[DFT-r2SCAN] TbZnSbTe (P3m1) (remark: 4f levels left out): theoretical bandgap energy = 0.59 eV
[DFT-r2SCAN] cesium lanthanum cadmium telluride CsLaCdTe3 (Cmcm): theoretical density = 5.18 g/cm3, energy relative to competing phases = -21 meV/atom [lab value: density = 5.404 g/cm³ (orthorhombic, calculated from X-ray cell)]
[r²SCAN+rVV10] Na2TcI6 (R-3): V/N = 35.8 A^3/atom
[PBE+D3(BJ)] Bi2Sb2STeSe4 (Pm), free-standing 2D crystal, 1 ML: cleavage energy = 0.40 J/m²
[HSE06@PBE] MgTe (magnesium telluride) (P63/mmc), P = 8 GPa: theoretical smallest direct gap = 1.368 eV [lab value: MgTe (F-43m) at ambient pressure: band gap = 3.6 eV]
[DFT-r2SCAN] FeCo3B4 (Pmm2): theoretical density = 7.42 g/cm3, energy relative to competing phases = 28 meV/atom, atomisation energy per atom = 5.70 eV/atom, DOS at the Fermi level = 0.29 per eV per atom
[r²SCAN+U] manganese rhodium titanium oxide Mn2RhTiO6 (P1): highest magnetic moment on any atom = 4.01 Bohr magnetons, saturation magnetisation μ_0M_s = 0.00 T, energy of the lowest non-ferromagnetic order relative to the ferromagnetic state = -4 meV per magnetic atom
[PBEsol+DMFT at 600 K, paramagnetic] silver copper fluoride Ag2CuF4 (Cmce), double counting: following, kelvin: 600: Eg (DMFT, paramagnetic) = 1.7 eV, largest PM-state long-lived site magnetic moment along one axis calculated with DMFT = 1.0 Bohr magnetons, largest instantaneous local magnetic moment along one axis from DMFT = 0.98 Bohr magnetons
[r²SCAN+rVV10] lead beryllium iodide Pb6BeI14 (R3) (remark: without LO-TO splitting): highest Γ-point phonon frequency = 528 cm-1
[r²SCAN+U] cesium cobalt chloride CsCoCl4 (I41/a): total magnetic moment per atom = 0.00 μ_B/atom
[a test of r²SCAN+U+rVV10's magnetic order (no splitting calculated)] cesium molybdenum bromide CsMoBr3 (I4/mcm): HSE06 mean altermagnetic band splitting = 0.000 eV
[DFT-r2SCAN] CaClF3 (Amm2): frequency of the highest optical mode at q = 0 neglecting LO–TO splitting = 491 cm-1, phonon frequency ω of the strongest Raman-active mode with 120 < ω < 400 cm⁻¹ = 162 cm-1, absolute Raman efficiency of the dominant line in the 120–400 cm⁻¹ window = 102.4 10⁻⁹ per cm and steradian, combined scattering efficiency of all Raman peaks from 120 to 400 cm⁻¹ (longitudinal optical phonons omitted) = 139.1 10⁻⁹ per cm and steradian, area of the most intense Raman band in the 120–400 cm⁻¹ range as a percentage of the full-spectrum area = 24 %